We ran r2SCAN+rVV10 on Cs2S2 [Immm] and found that its atomic volume is 41.5 Å³ per atom. When it is measured, the volume is 43.97 Å³/atom (diffraction).
We ran r2SCAN on Co3NiSi8 [Pm-3m] and found that its enthalpy of formation is -0.42 eV/atom.
When Y2SiCl2 [R-3m] is calculated with r2SCAN+rVV10 shifted to the HSE06 gap, the long-wavelength refractive index is 3.64, the ion-clamped dielectric constant is 13.2, the static electronic birefringence is 1.402, the double refraction for 589 nm light is 1.830 and the photon energy hν at the 1 per micron onset of direct absorption is 0.86 eV.
When Al2Ga3P4Sb [R3m] ((11-20) biaxial strain, ε = -1.5%) is calculated with PBEsol, the calculated energy gap is 0.00 eV.
When InAg5Mg3 [P6_3/mcm] is calculated with r2SCAN, the intraband plasma frequency is 5.72 eV, the rms Fermi velocity ⟨v_F²⟩^(1/2) is 9.97 ×10⁵ m/s, the bulk resistivity × electron mean free path is 16.2 ×10⁻¹⁶ Ω m², the minimum plasma energy ħω_p is 5.57 eV, the largest principal plasma frequency is 6.01 eV and the electrical resistivity times electron mean free path (ρ·λ) for transport along the best axis is 14.5 ×10⁻¹⁶ Ω m².
When NaTa3O8 [Ibam] (at 300 K) is calculated with r2SCAN, the a-axis lattice thermal conductivity is 4.0 W/m·K, the lattice thermal conductivity along the b axis is 3.0 W/m·K and the κ_ph ∥ c is 2.4 W/m·K.
When Ir2Si(100) deposited on Pd(100) is calculated with r2SCAN+rVV10, the work of separation per unit area is 4.26 J/m², the shortest nearest-neighbor distance across the interface is 2.42 Å and the contact potential difference is -0.65 eV.
We ran r2SCAN on cuprostibite (dicopper antimonide) and found that its F_vib(50 K) is 22 meV atom⁻¹, its F_vib(100 K) is 17 meV atom⁻¹, its F_vib(200 K) is -8 meV atom⁻¹, its F_vib(298 K) is -44 meV atom⁻¹, its F_vib(600 K) is -199 meV atom⁻¹ and its F_vib(1000 K) is -465 meV atom⁻¹.
We ran DD-r2SCANH on MgK2SiS4 [I-42m] and found that its calculated energy gap is 5.96 eV.
We ran r2SCAN+rVV10 on C18H16ClN3O2 [P-1] and found that its density of states effective mass for electrons is 8.0 m_e, its N_C (300 K) is 5.7e+20 per cm³, its E_CB2 − E_CB1 is 0.05 eV, its effective mass of holes is 6.3 m_e, its DOS effective mass m*_DOS (holes) is 6.2 m_e and its valence-band effective DOS at 300 K is 3.8e+20 per cm³.
When the Mg vacancy in MgBa2As2 [Cmc2_1] is calculated with r2SCAN+rVV10 with HSE06 band edges, the E(2-/-) - E_VBM is 0.25 eV and the E_CBM - E(2-/-) is 1.21 eV.
When hexagonal Al4SiC4 is calculated with r2SCAN shifted to the HSE06 gap, the calculated absorption edge offset above E_g is 1.74 eV, the photon energy hν at the 10 per micron onset of direct absorption is 4.30 eV, the α_direct at λ = 589 nm is 0.00 per μm and the ideal PCE at 0.5 μm absorber thickness (direct transitions only) is 2.3 %.
When Ti3SeCl7 [P3] (at 300 K) is calculated with r2SCAN+U+rVV10, the phonon frequency below which 50% of the heat is carried is 44 cm⁻¹ and the phonon frequency below which 90% of the heat is carried is 95 cm⁻¹.
When ScAuIn2 [I4/mmm] is calculated with r2SCAN, the density of states at the Fermi energy is 0.33 per eV per atom.
We ran r2SCAN on MnTi6As2 [P-62m] and found that its C11 is 249 GPa, its C12 is 102 GPa, its C13 is 86.4 GPa, its C33 is 161 GPa and its C44 is 95.2 GPa.
When Ca3Ag2Ga [P4/mmm] is calculated with MACE-MPA-0 (machine-learned potential), the atomic volume is 25.5 Å³ per atom.
We ran r2SCAN on SnMoV4 [Cmmm] and found that its resistivity × MFP, worst axis is 23.0 ×10⁻¹⁶ Ω m².
When Al3CuMg [Pnma] is calculated with r2SCAN, the energy width ΔE of the hyperbolic window is 0.00 eV and the interband ε_2 averaged over 800–2500 nm is 62.
We ran HSE06 on HgCd3Ta4O14 [R-3m] and found that its net magnetic moment μ is 0.00 Bohr magnetons per atom.
We ran r2SCAN+rVV10 on C5H7N3O2 [P-1] and found that its VB1–VB2 splitting is 0.19 eV.
When MgBe2S3 [Cmc21] (temperature: 300) is calculated with r2SCAN+rVV10, the c-axis lattice thermal conductivity at 300 K from the Boltzmann transport equation with r2SCAN is 25.56 W/m·K.
When AgRaSF [P4/nmm] is calculated with PBEsol (remark: without LO-TO splitting), the top zone-centre optical mode is 279 cm⁻¹.
When the CsCl-type TcV (111) surface (V termination above Tc) is calculated with r2SCAN, the workfunction is 3.93 eV.
We ran r2SCAN+rVV10 on HfRb2I4Br2 [I4/mmm] and found that its density of states effective mass for electrons is 3.1 m_e, its N_C (300 K) is 1.4e+20 per cm³, its E_CB2 − E_CB1 is 0.19 eV, its effective mass of holes is 0.92 m_e, its DOS effective mass m*_DOS (holes) is 1.7 m_e and its valence-band effective DOS at 300 K is 5.4e+19 per cm³.
We ran SCAN on Zn3SO2 [Pm] (remark: doubtful: it includes the strain energy of another functional's geometry) and found that its enthalpy of formation is -1.32 eV/atom.
When Zr2IrCo3 [R-3m] is calculated with r2SCAN, the lowest zone-center optical phonon frequency (negative if imaginary) is 69.28 cm⁻¹.
We ran r2SCAN on RuCoSrSi2 [I-4m2] and found that its abs. cross section per particle volume (small sphere in water, 400–700 nm) is 16 μm²/μm³ and its abs. cross section per particle volume (small sphere in water, 700–1350 nm) is 8.4 μm²/μm³.
We ran optB86b-vdW on AlSrSi [Cmcm] and found that its enthalpy of formation is -0.32 eV/atom.
We ran r2SCAN on h-BN-type magnesium oxide and found that its E_hull is 62 meV atom⁻¹, its cohesive energy (E_coh) is 5.19 eV/atom and its mass density is 3.04 g/cm³. When MgO (periclase, Fm-3m) is measured, the density is 3.6 g/cm³ (298 K). When MgO (rocksalt (B1), Fm-3m) is measured, the cohesive energy is 5.165 eV per atom.
We ran TM on the neutral P vacancy (site 1 of 2) in P2S7 [P-1] (supercell size: 36 atoms) and found that its net spin magnetisation per cell is 1.004 μ_B and its maximum local spin moment is 0.323 μ_B.
When CuAlS2(110) deposited on Y2O3(110) is calculated with r2SCAN+rVV10, the work of separation per unit area is 1.77 J/m², the shortest nearest-neighbor distance across the interface is 1.75 Å and the potential step due to the interface dipole is 3.41 eV.
When La2AuP2O [C2/m] is calculated with r2SCAN + SOC (remark: The undoped crystal's own electrons and holes change the coefficient by 10 μV/K or more up to 10¹⁹ per cm³ at 300 K, up to 10²⁰ at 600 K and up to 10²⁰ at 900 K, and the second set's often at heavier doping and lower temperature too. Those values, of which some even have their sign reversed, hang on the gap, and on giving electrons and holes the same relaxation time. r2SCAN usually makes a gap too narrow. HSE06 gives these bands a gap of 0.18 eV), the thermopower S (undoped, T = 300 K) is -54 μV K⁻¹, the thermopower S (undoped, T = 600 K) is -31 μV K⁻¹ and the thermopower S (undoped, T = 900 K) is -16 μV K⁻¹.